{"compound": "HfNbRuCu", "space_group": "Pmmm", "method": "DFT (r2SCAN)", "theoretical bandgap [eV]": 0.00}
{"compound": "BaTmFe4O7", "space_group": "P21", "method": "r2SCAN+U and HSE06", "remark": "signs depend on the cell's orientation", "piezoelectric modulus d34 [pC/N]": -15.7, "piezoelectric modulus d36 [pC/N]": -9.8}
{"compound": "LaIrIn", "space_group": "P-62m", "method": "DFT (r2SCAN)", "avg. Im ε_inter for λ from 800 to 2500 nm": 39}
{"compound": "P-62m Pd2Si(10-10)/Fm-3m SrS(100) interface", "method": "r2SCAN+rVV10", "remark": "this method failed a lab check: work of separation", "work of separation [J m-2]": 1.01}
{"compound": "RhPt3In", "space_group": "Cmcm", "method": "DFT (r2SCAN)", "quadrupole asymmetry parameter for rhodium": 0.18, "zz component of the In electric-field-gradient tensor in its principal axis system [×10²¹ V/m²]": -1.09, "quadrupole asymmetry parameter for indium": 0.83, "size of the In NMR quadrupolar coupling C_Q [MHz]": 20.3, "highest ν_NQR(In) [MHz]": 3.19}
{"compound": "calcium zirconium oxide (CaZrO3)", "space_group": "R-3", "method": "rigid-ion Morse (force field)", "cell volume per atom [Å³ per atom]": 13.9, "experiment": "CaZrO3 (Pm-3m): volume 12.99 Å³/atom (diffraction)"}
{"compound": "NaGa2Mo6N9", "space_group": "P-6", "method": "DFT (r2SCAN)", "cell volume per atom [Å³ per atom]": 11.8}
{"compound": "SrLaSbTe", "space_group": "R3m", "method": "r2SCAN+rVV10", "VBM-referenced center of mass of the occupied Sb 5p partial DOS [eV]": -0.98, "Te 5s PDOS per atom integrated over occupied states": 1.7, "VBM-referenced center of mass of the occupied Te 5s partial DOS [eV]": -10.70, "Te 5p PDOS per atom integrated over occupied states": 5.0, "VBM-referenced center of mass of the occupied Te 5p partial DOS [eV]": -2.37}